DFT results

With DFT (r2SCAN), we obtain for monoclinic ZrY2LaN4 in #10 a reflectance (450 nm) of 23 %, a reflectance (550 nm) of 18 %, a reflectance (633 nm) of 11 % and a reflectance (650 nm) of 9 %.

Calculations on Tb2InGe2 in P4/mbm with DFT (r2SCAN) yield a unscreened plasma energy of free electrons of 3.60 eV, a least unscreened plasma energy over polarisations of 3.40 eV, a lowest plasmon of 14.66 eV, a sunlight absorbed by an opaque piece of 45 %, a daylight through a 10 nm film of 21 % and a width of hyperbolic range of 0.00 eV.

Calculations on CaPt8P2 in C2/m with DFT (r2SCAN) yield a computed band gap of 0.0 eV.

Calculations on orthorhombic BiBa2Li2Sb in #74 (biaxial ε_∥ = -1%, (001) plane) with DFT (r2SCAN) yield a volume of 32 Å³ per atom.

With r2SCAN+U, we obtain for wurtzite MnO a nearest neighbours (Mn–O) of 2.05 Å.

Calculations on the orthorhombic Cu4TeS3(100) surface in #31 with DFT (r2SCAN) yield a surface energy of 0.4 J/m².

With hybrid DFT (HSE06), we obtain for the triclinic C18H20CuN4O6(1-11) surface in #2 (terminated by H over OH4, from the bulk band edges) a surface ionization energy of 6.6 eV.

With BEEF-vdW, we obtain for SnPd2SbBi2 in Cm a formation energy of -0.2 eV per atom.

Calculations on Hf6ZnSn2 in P-62m with DFT (r2SCAN) yield a reflectance (450 nm) of 47 %, a reflectance (550 nm) of 56 %, a reflectance (633 nm) of 55 % and a reflectance (650 nm) of 55 %.

With r2SCAN+rVV10, we obtain for LaTe (100) (Fm-3m) deposited on ZrN (100) (Fm-3m) a work of separation of 1.23 J/m², a shortest distance across of 2.76 Å and a contact potential of 0.696 eV.

With r2SCAN+rVV10, we obtain for monoclinic GaCl4 in #12 an electron mass (at 2° from a) of 9.6 m_e, an electron mass (at 2° from the normal to the ab plane) of 23 m_e and an electron mass (along b) of 44 m_e.

With vdW-DF-cx, we obtain for CdI2-type MnI2 a computed band gap of 1.4 eV. Experiment gives MnI2 (P-3m1) a band gap of 4.4 eV (film, 1 layer, scanning tunnelling microscopy and spectroscopy).

Calculations on the F–Al complex (F_{i}–Al_{Zn}) in monoclinic ZnGaInO4 in #10 (ordered mixed crystal) with hybrid DFT (HSE06) (remark: the host may rearrange around Al_Zn–F_i(+1); F_i can rearrange into a lower defect) yield a binding energy (positive if they attract) (Fermi level at the valence band's top) of -0.12 eV.

Calculations on monoclinic VTiN in #14 with DFT (r2SCAN) yield a mean Bader charge (Ti) of 1.12 e, a mean Bader charge (V) of 0.74 e and a mean Bader charge (N) of -1.86 e.

Calculations on LaCu2Ga5 in Immm with DFT (r2SCAN) yield a field gradient Vzz (La) of -4.27 ×10²¹ V/m², a field gradient's asymmetry (La) of 0.97, a quadrupole coupling size (La) of 21.3 MHz, a highest NQR line (La) of 4.09 MHz, a field gradient Vzz (Cu) of 0.99 ×10²¹ V/m² and a field gradient's asymmetry (Cu) of 0.24.

With DFT (r2SCAN), we obtain for orthorhombic Al3In3Y2 in #47 a permittivity at 633 nm (ε1) of -7.1 and a permittivity at 633 nm (ε2) of 41.

With DFT (r2SCAN), we obtain for monoclinic IrNa5O6 in #12 a cohesive energy with spin-orbit coupling of 3.84 eV/atom.

Calculations on CaAuLi in Imm2 (at 6 GPa) with DFT (r2SCAN) yield a volume of 20 Å³ per atom.

With hybrid DFT (HSE06), we obtain for PtIn2 in Fm-3m (+1.2% biaxial strain in the (111) plane) a lowest optical phonon at the zone centre (negative if imaginary) of 128.7 cm⁻¹.

With DFT (PBEsol), we obtain for hexagonal NiPdFe in #187 an energy relative to the C2/m structure of 59.66 meV/atom, a Poisson's ratio (Hill average) of 0.323, a longitudinal speed of sound in a polycrystal of 5.601 km/s, a transverse speed of sound in a polycrystal of 2.866 km/s and an elastic Debye temperature of 413.7 K.

With DFT (r2SCAN), we obtain for HfTi2Ga4 in I4/mmm a resistivity times mean free path along worst axis of 17.9 ×10⁻¹⁶ Ω m².

With hybrid DFT (HSE06), we obtain for the rhombohedral CdMgSTe(11-20) surface in #160 (6.5 Å thick) a computed smallest direct gap of 2.662 eV.

Calculations on monoclinic V3Ca2O8 in #12 with Boltzmann equation in r2SCAN+U (remark: without scattering by spins) yield a ratio of the best direction's lattice thermal conductivity to the worst's at 300 K by the Boltzmann equation in r2SCAN+U of 1.16, a lattice thermal conductivity in its worst direction at 300 K by the Boltzmann equation in r2SCAN+U of 5.49 W/(m K) and a mean lattice thermal conductivity in r2SCAN+U at 300 K of 5.79 W/(m K).

Calculations on triclinic C8H18N2S in #2 with r2SCAN+rVV10 shifted to the HSE06 gap yield an onset of direct absorption at 1 per μm of 3.95 eV, a computed onset above band gap of 0.06 eV, an onset of direct absorption at 10 per μm of 4.00 eV, a direct absorption at 589 nm of 0.00 per μm and an efficiency of an ideal solar cell 0.5 μm thick by direct absorption of 0.1 %.

Calculations on hexagonal Pt2TmB in #180 with DFT (r2SCAN) yield an elastic constant (C11) of 269 GPa, an elastic constant (C12) of 141 GPa, an elastic constant (C13) of 140 GPa, an elastic constant (C33) of 243 GPa and an elastic constant (C44) of 49.7 GPa.

With r2SCAN+rVV10 with HSE06 band edges, we obtain for a S monovacancy in orthorhombic SmCsSiS4 in #19 (position 4a, x/a = 0.11, y/b = 0.25, z/c = 0.85) an emission width at 300 K (electron capture at charge +1) of 0.57 eV.

Calculations on the monoclinic CuBSeS(221) surface in #9 (terminated by Se over CuB2SeS, from the bulk band edges) with DFT (r2SCAN) yield a surface electron affinity of 3.5 eV.

With DFT-LDA, we obtain for monoclinic Li3K2I5 in #12 (remark: doubtful: this method may have relaxed the cell to another structure than the given one) a formation energy of -1.8 eV per atom.

Calculations on Cs4(O2)6Cl in Im-3 with DFT (r2SCAN) yield an energy above hull of 56 meV/atom, a cohesive energy of 2.98 eV/atom and a density of 3.29 g/cm³.

Calculations on tetragonal Zr4GeSb in #124 with DFT (r2SCAN) yield a states at the Fermi level per eV per atom of its element (Zr 4d) of 0.48, a states at the Fermi level per eV per atom of its element (Ge 4s) of 0.006, a states at the Fermi level per eV per atom of its element (Ge 4p) of 0.081, a states at the Fermi level per eV per atom of its element (Sb 5s) of 0.007 and a states at the Fermi level per eV per atom of its element (Sb 5p) of 0.069.

Calculations on orthorhombic CuAu2 in #63 (biaxial ε_∥ = +2%, (001) plane) with WC yield a density of states within about 0.2 eV of the Fermi level of 0.296 states/eV per atom.

Calculations on Si incorporated on the Al sublattice in A15 AlMo3 in #223 (1-in-8 replacement) with r2SCAN+SOC yield a density of states within about 0.4 eV of the Fermi level of 0.439 states/eV per atom.